DFT results

With r²SCAN+U, we obtain for GaMoF6 (R-3, rhombohedral) a shear modulus of 32.3 GPa, a Young's modulus of 73.8 GPa, a Poisson ratio of 0.14, a density of 4.56 g/cm³, a hydrostatic bulk modulus of 30.0 GPa and a universal anisotropy index of 4.7. With r²SCAN+rVV10, we obtain for SrMgSe2 (R-3m, rhombohedral) a shear modulus of 32.1 GPa, a Young's modulus of 80.8 GPa, a Poisson ratio of 0.26, a density of 4.47 g/cm³, a hydrostatic bulk modulus of 55.7 GPa and a universal anisotropy index of 0.07. With r²SCAN, we obtain for Ti2V3CrB2C4 (Amm2, orthorhombic) a shear modulus of 202 GPa and a Young's modulus of 484 GPa. With GGA-PBEsol, we obtain for Sc4Nb4MoC4N5 (P-3m1) a shear modulus of 190 GPa and a Young's modulus of 462 GPa. With r²SCAN, we obtain for CeNi4Ga (Cmmm, orthorhombic) a shear modulus of 61 GPa and a Young's modulus of 163 GPa. Calculations on CaCo2As2 (I4/mmm, tetragonal) with r²SCAN yield a shear modulus of 58 GPa and a Young's modulus of 143 GPa. Calculations on Au(AsF6)2 (P-1, triclinic) with r²SCAN+rVV10 yield a shear modulus of 8.5 GPa, a Young's modulus of 22.5 GPa, a Poisson ratio of 0.32, a density of 4.90 g/cm³, a hydrostatic bulk modulus of 19.4 GPa and a universal anisotropy index of 2.3. Calculations on Cu3TaTe2S2 (Cmm2, orthorhombic) with r²SCAN yield a shear modulus of 25.5 GPa, a Young's modulus of 62.9 GPa, a Poisson ratio of 0.23, a density of 6.09 g/cm³, a hydrostatic bulk modulus of 38.7 GPa and a universal anisotropy index of 0.27. In the lab, Ca3Co2O6 (R-3c) shows a bulk modulus of 154 GPa (powder, 295 K, synchrotron XRD in a diamond anvil cell to 32 GPa). Calculations on Ca3Co2O6 (C2/c, monoclinic) with r²SCAN+U yield a shear modulus of 74.8 GPa, a Young's modulus of 187 GPa, a Poisson ratio of 0.25, a density of 4.50 g/cm³, a hydrostatic bulk modulus of 124 GPa and a universal anisotropy index of 0.50. With r²SCAN, we obtain for BaAgSn3 (I4mm) a shear modulus of 19.5 GPa, a Young's modulus of 51.6 GPa, a Poisson ratio of 0.33, a density of 6.88 g/cm³, a hydrostatic bulk modulus of 49.2 GPa and a universal anisotropy index of 0.62. With r²SCAN+rVV10, we obtain for C27H18Br2 (C2) a shear modulus of 3.7 GPa, a Young's modulus of 9.9 GPa, a Poisson ratio of 0.33, a density of 1.56 g/cm³, a hydrostatic bulk modulus of 9.3 GPa and a universal anisotropy index of 2.4. With r²SCAN+rVV10, we obtain for Cs4In2S5 (P-1, triclinic) a shear modulus of 7.9 GPa, a Young's modulus of 21.0 GPa, a Poisson ratio of 0.33, a density of 4.06 g/cm³, a hydrostatic bulk modulus of 19.6 GPa and a universal anisotropy index of 1.5. Calculations on Ga7AlO12 (P-1, triclinic) with r²SCAN yield a shear modulus of 83.7 GPa, a Young's modulus of 218 GPa, a Poisson ratio of 0.30, a density of 5.68 g/cm³, a hydrostatic bulk modulus of 184 GPa and a universal anisotropy index of 0.87. With r²SCAN, we obtain for BaLa2RuO7 (P2_1/c, monoclinic) a shear modulus of 52.5 GPa, a Young's modulus of 134 GPa, a Poisson ratio of 0.28, a density of 6.60 g/cm³, a hydrostatic bulk modulus of 97.4 GPa and a universal anisotropy index of 0.17. Calculations on Mn2Fe3Ni3 (P-4m2, tetragonal) with r²SCAN yield a shear modulus of 71 GPa and a Young's modulus of 185 GPa. Calculations on La8NiAl2 (C2/m, monoclinic) with r²SCAN yield a shear modulus of 17.6 GPa, a Young's modulus of 46.3 GPa, a Poisson ratio of 0.31, a density of 6.16 g/cm³, a hydrostatic bulk modulus of 41.5 GPa and a universal anisotropy index of 0.43. With r²SCAN, we obtain for Sr7H12Br2 (P-6) a shear modulus of 28.1 GPa, a Young's modulus of 68.0 GPa, a Poisson ratio of 0.21, a density of 3.73 g/cm³, a hydrostatic bulk modulus of 39.0 GPa and a universal anisotropy index of 0.03. Calculations on K2CdO2 (Pbcn, orthorhombic) with r²SCAN+rVV10 yield a shear modulus of 18 GPa and a Young's modulus of 49 GPa. Measurements on Cs2PdCl4 (P4/mmm) find a density of 3.39 g/cm³ (tetragonal). Calculations on Cs2PdCl4 (P4/mmm, tetragonal) with r²SCAN+rVV10 yield a shear modulus of 7.4 GPa, a Young's modulus of 18.7 GPa, a Poisson ratio of 0.26, a density of 3.39 g/cm³, a hydrostatic bulk modulus of 12.6 GPa and a universal anisotropy index of 0.78. With r²SCAN, we obtain for TiZn2Sn (P4/mmm, tetragonal) a shear modulus of 64.4 GPa, a Young's modulus of 161 GPa, a Poisson ratio of 0.25, a density of 7.46 g/cm³, a hydrostatic bulk modulus of 106 GPa and a universal anisotropy index of 0.01. Calculations on Mg5HfPt6 (Cmmm) with r²SCAN yield a shear modulus of 62 GPa and a Young's modulus of 164 GPa. Calculations on AgTi4S8 (C2/m, monoclinic) with r²SCAN yield a shear modulus of 24.8 GPa, a Young's modulus of 63.1 GPa, a Poisson ratio of 0.27, a density of 3.56 g/cm³, a hydrostatic bulk modulus of 39.2 GPa and a universal anisotropy index of 4.5. Calculations on ullmannite-type PdSbS with r²SCAN+rVV10 yield a shear modulus of 38 GPa and a Young's modulus of 102 GPa. With r²SCAN, we obtain for Sc5TiRh6 (Cmmm) a shear modulus of 49.6 GPa, a Young's modulus of 135 GPa, a Poisson ratio of 0.36, a density of 7.57 g/cm³, a hydrostatic bulk modulus of 156 GPa and a universal anisotropy index of 0.18.